Calculated properties

Q: What does hybrid DFT (HSE06) give for C22H30NiS4 in No. 2?
A: The calculated Eg is 3.03 eV.

Q: What does r2SCAN shifted to the HSE06 gap give for LiInRh4O8 in F-43m?
A: The static index of refraction (electronic only) is 2.48, the high-frequency relative permittivity is 6.14, the optical constant n at 589 nm is 2.71, the direct absorption edge (α = 1 μm⁻¹) is 2.42 eV, the calculated absorption threshold measured from the band-gap energy is 0.07 eV and the direct absorption edge (α = 10 μm⁻¹) is 2.69 eV.

Q: What does HSE06 with spin–orbit coupling give for hole-type charge carriers in ZnP4 (zinc tetraphosphide) in No. 92?
A: The thermopower at 900 K for a doping level of 1e+18 cm⁻³ is 789 μV K⁻¹, the thermopower at 900 K for a doping level of 1e+19 cm⁻³ is 593 μV K⁻¹, the thermopower at 900 K for a doping level of 1e+20 cm⁻³ is 395 μV K⁻¹ and the thermopower at 900 K for a doping level of 1e+21 cm⁻³ is 194 μV K⁻¹.

Q: What does DFT (r2SCAN) give for Au2Pd4Ti in No. 12?
A: The formation enthalpy is -0.39 eV per atom.

Q: What does DFT (r2SCAN) give for CuFeHf4 in No. 123?
A: The density of states at the Fermi energy is 0.71 per eV per atom.

Q: What does PBEsol with spin–orbit coupling give for Hf5Si3 in No. 193?
A: The Tc with μ* = 0.10 is 0.00 K and the Tc with μ* = 0.16 is 0.00 K.

Q: What does DFT (r2SCAN) give for Rh2Y7Te2 in No. 44?
A: The N(EF) with SOC is 0.66 per eV per atom.

Task: estimate the rVV10 result for a two-dimensional structure of Pt3Ti2S5Se5 in No. 8 (layer count 1).
Answer: energy of cleavage 0.41 J/m2

Task: estimate the DFT (r2SCAN) result for Ca2Pt7GaAs3 in I-4m2.
Answer: electron occupation of the 4s subshell per arsenic atom 1.6, band center ε_4s − EF of occupied As states -12.30 eV, electron occupation of the 4p subshell per arsenic atom 3.8 and band center ε_4p − EF of occupied As states -4.57 eV

Q: What does DD-RSH-CAM give for a sulfur-on-indium antisite (SIn) in InPS4 in No. 82?
A: The (+3/+2) CTL above the VBM is 0.43 eV, the (+3/+2) CTL below the CBM is 3.75 eV, the (+2/+1) CTL above the VBM is 0.70 eV, the (+2/+1) CTL below the CBM is 3.48 eV, the (+1/0) CTL above the VBM is 1.28 eV and the (+1/0) CTL below the CBM is 2.90 eV.

Task: estimate the DFT (r2SCAN) result for CuLiTe in No. 120.
Answer: average volume per atom 19.0 Å³ per atom

Task: estimate the r2SCAN+rVV10 result for a TiO2 (100) [P42/mnm]/SrSi6N8 (100) [Imm2] stack.
Answer: interfacial work of separation 3.30 J/m2, shortest nearest-neighbour distance across the interface 1.65 Å and interface dipole potential -0.791 eV

Task: estimate the r2SCAN+rVV10 result for PaCsH2Br8 in No. 2.
Answer: energy above hull (E_hull) 8 meV/atom, cohesive energy 3.29 eV per atom, mass per unit volume 4.45 g/cm³ and formation energy with SOC -1.279 eV per atom

Task: estimate the DFT (r2SCAN) result for TaCu2Zn in P4mm.
Answer: formation enthalpy 0.01 eV per atom

Q: What does DFT (r2SCAN) give for CaRhPdSn2 in P4/nmm?
A: The real part of the relative permittivity at 633 nm is -8.9 and the Im(ε) at 633 nm is 16.

Q: What does DFT (r2SCAN) give for Pa3CeRb4O12 in No. 229?
A: The mean Bader basin volume V_Bader of Rb is 22.9 Å^3, the mean Bader basin volume V_Bader of Ce is 15.8 Å^3, the mean Bader basin volume V_Bader of Pa is 15.5 Å^3 and the mean Bader basin volume V_Bader of O is 15.3 Å^3.

Q: What does r2SCAN+U give for PtCoF6 in No. 163 (remark: without LO-TO splitting)?
A: The highest Γ-point phonon frequency is 630 cm^-1.

Q: What does DFT (PBEsol) give for Na2Zn3Se4O12 in No. 15?
A: The average volume per atom is 14.2 Å³ per atom.
Measurements on Na2Zn3Se4O12 (C2/c) find a volume of 14.16 Å³/atom (293 K, diffraction).

Task: estimate the r2SCAN+rVV10 result for AuLa3O in No. 63.
Answer: calculated band gap including spin-orbit coupling 0.00 eV

Task: estimate the DFT (r2SCAN) result for ZnNiCo2N in No. 123.
Answer: ε″ (interband, 3 eV) 11 and ε″ (interband, 5 eV) 13

Task: estimate the r2SCAN+U+rVV10 result for CoBi2O5 in No. 1 (non-spin-polarized).
Answer: mass per unit volume 8.98 g/cm³

Task: estimate the DFT (r2SCAN) result for a (001) slab of FeMn2 in No. 15 (outermost layer FeMn2, subsurface FeMn2).
Answer: azimuthally averaged tensile surface stress 0.0 N/m

Q: What does r2SCAN+U give for orthorhombic dysprosium orthoferrite?
A: The stiffness coefficient c11 is 333 GPa, the stiffness coefficient c12 is 149 GPa, the stiffness coefficient c13 is 149 GPa, the stiffness coefficient c22 is 286 GPa, the stiffness coefficient c23 is 129 GPa and the stiffness coefficient c33 is 310 GPa.

Task: estimate the PET-OMat-S (machine-learned potential) result for Ta5C4N in No. 166.
Answer: lowest zone-centre optic mode frequency (negative when imaginary) 62.00 cm^-1

Task: estimate the HSE06 with spin–orbit coupling result for CB electrons in CdBeGe2As4 in No. 82.
Answer: thermopower at 300 K for a doping level of 1e+18 cm⁻³ -363 μV K⁻¹, thermopower at 300 K for a doping level of 1e+19 cm⁻³ -180 μV K⁻¹ and thermopower at 300 K for a doping level of 1e+20 cm⁻³ -62 μV K⁻¹

Q: What does a hydrogen-like model (on r2SCAN+rVV10's band mass) give for lead incorporated on the antimony sublattice (PbSb) in ScSb3Te6 in No. 166 (remark: a hydrogen-like estimate)?
A: The EA − E_VBM of the defect (HSE06) is 0.00 eV and the HSE06 depth of the defect's deepest level from the nearer band edge is 0.00 eV.

Q: What does DFT (r2SCAN) give for PtRhCa4 in No. 15?
A: The stiffness coefficient c44 is 20.3 GPa, the stiffness coefficient c55 is 18.1 GPa, the stiffness coefficient c66 is 8.4 GPa, the stiffness coefficient c15 is 7.1 GPa, the stiffness coefficient c25 is 4.0 GPa and the stiffness coefficient c35 is 3.1 GPa.

Q: What does r2SCAN+rVV10 give for InSnBr4Cl in C2/m?
A: The formation enthalpy is -0.92 eV per atom.

Task: estimate the r2SCAN+rVV10 shifted to the HSE06 gap result for SnGeSe3 in No. 14.
Answer: calculated absorption threshold measured from the band-gap energy 0.35 eV, direct absorption edge (α = 10 μm⁻¹) 2.28 eV, linear absorption coefficient (direct transitions, 589 nm) 3.4 per μm and maximum theoretical PV efficiency for a 0.5-micrometer-thick absorber (direct absorption only) 20.2 %

Q: What does DFT (LDA) give for Hg3CdO4 in No. 6 ((010) in-plane biaxial strain of -2%)?
A: The average volume per atom is 14.6 Å³ per atom.

Task: estimate the r2SCAN+rVV10 with HSE06 band edges result for the Rb2Se3 (010) [Cmc21]/AlAs (100) [F-43m] heterojunction.
Answer: valence band offset of Rb2Se3 with respect to AlAs -0.20 eV and conduction band offset of Rb2Se3 with respect to AlAs -0.64 eV

Task: estimate the r2SCAN with HSE06 band edges result for an arsenic monovacancy (VAs) in GaCdAsS in No. 160 (remark: further charges may be stable).
Answer: (+3/+1) CTL above the VBM 0.39 eV, (+3/+1) CTL below the CBM 1.00 eV, (+1/0) CTL above the VBM 0.91 eV, (+1/0) CTL below the CBM 0.48 eV, (0/-1) CTL above the VBM 1.18 eV and (0/-1) CTL below the CBM 0.21 eV